crystal  symmetry  case  theory  remark  result  measured
SmCdTl  P63/mmc  -  DFT (r2SCAN)  -  net moment without 4f moments 0.00 μB per formula unit  -
orthorhombic holmium platinum silicide (HoPtSi)  Pnma  -  DFT (r2SCAN)  -  mean interband ε2 from 800 to 2500 nm 22  -
tetragonal CoNi₂Ga₄ intermetallic  I4/mmm  -  DFT (r2SCAN)  -  bulk modulus 150 GPa  -
cubic magnesia (MgO)  Fm3̄m  Li(Mg)–V(O) center  PBE0  -  transition level above valence band (+1/0) 3.61 eV; transition level above valence band (0/-1) 4.83 eV  -
hauerite (manganese disulfide)  Pa3̄  -  DFT (r2SCAN)  -  highest phonon frequency 478 cm-1; mean phonon frequency 213 cm-1; Debye temperature of the mean phonon frequency 409 K; widest phonon gap 211 cm-1; zero point energy 39.6 meV/atom; isochoric specific heat at 298 K 0.567 J/(g K)  -
KNbBr6  F-43m  -  r²SCAN+rVV10  -  mean Bader charge (K) 0.89 e; mean Bader charge (Nb) 2.19 e; mean Bader charge (Br) -0.51 e  -
monoclinic thallium plutonium oxide (TlPuO₄)  P2₁/c  -  r²SCAN+U  -  electrons per atom (filled shells, Tl 6s) 1.8; band centre from the valence band top (filled shells, Tl 6s) -2.38 eV; electrons per atom (filled shells, Tl 6p) 0.4; band centre from the valence band top (filled shells, Tl 6p) -3.01 eV; electrons per atom (filled shells, Pu 6d) 1.7; band centre from the valence band top (filled shells, Pu 6d) -3.44 eV  -
monoclinic cesium iron protactinium oxide (CsFePaO₅)  C2/c  -  hybrid DFT (HSE06)  -  theoretical least direct gap 1.69 eV; theoretical band gap with spin-orbit coupling 1.52 eV  -
LaOS  Cmce  N on O's site, in the growth that favours it most  r²SCAN with HSE06 band edges  further charges may be stable  formation energy with Fermi level in mid gap 2.71 eV  -
trigonal gallium tin antimonide (GaSnSb)  P3̄m1  -3% strain applied along the [11̄00] axis  DFT (PBEsol)  -  density of states within about 0.2 eV of the Fermi level 0.063 states/eV per atom; energy relative to the unstrained cell 5.267 meV/atom; uniaxial stress, positive in tension -1.798 GPa  -
hexagonal gallium tantalum selenide (GaTaSe₂)  P6̄m2  -  hybrid DFT (HSE06)  -  theoretical band gap 0.0 eV  -
LaSn2Ge  P4/mmm  -  DFT (r2SCAN)  metallic, and in good metals electrons carry most of the heat  bulk over shear modulus 1.98; longitudinal sound speed 3.82 km/s; transverse sound speed 2.10 km/s; mean sound speed 2.34 km/s; Debye temperature 236 K; minimum lattice thermal conductivity 0.51 W/(m K)  -
tetragonal Mn₈Ru₃Pd intermetallic  P4/mmm  -  DFT (r2SCAN)  doubtful: it relaxed to a cell whose proportions differ from the given one's by over 8%  lowest optical phonon at the zone centre (negative if imaginary) -38.40 cm⁻¹  -
orthorhombic Ta₂NbCN₂  Ama2  -  PBEsol+DMFT  -  largest lasting moment of a d shell in the paramagnet 0.081 μB; largest instantaneous moment of a d shell 1.602 μB; mass enhancement of the quasiparticles 1.021  -
tetragonal indium monoselenide (InSe)  I4/mmm  (001) surface plane, outermost layer In, subsurface Se  DFT (r2SCAN)  -  work function 4.2 eV  InSe (R3m): work function = 4.5 eV ((001) face, XPS secondary-electron cutoff)
rhombohedral CdGa₄P₄S  R3m  free holes  r²SCAN + spin-orbit coupling  -  Seebeck coefficient at 600 K (doping 1e+18 per cm³) 586 μV/K; Seebeck coefficient at 600 K (doping 1e+19 per cm³) 390 μV/K; Seebeck coefficient at 600 K (doping 1e+20 per cm³) 203 μV/K; Seebeck coefficient at 600 K (doping 1e+21 per cm³) 80 μV/K  -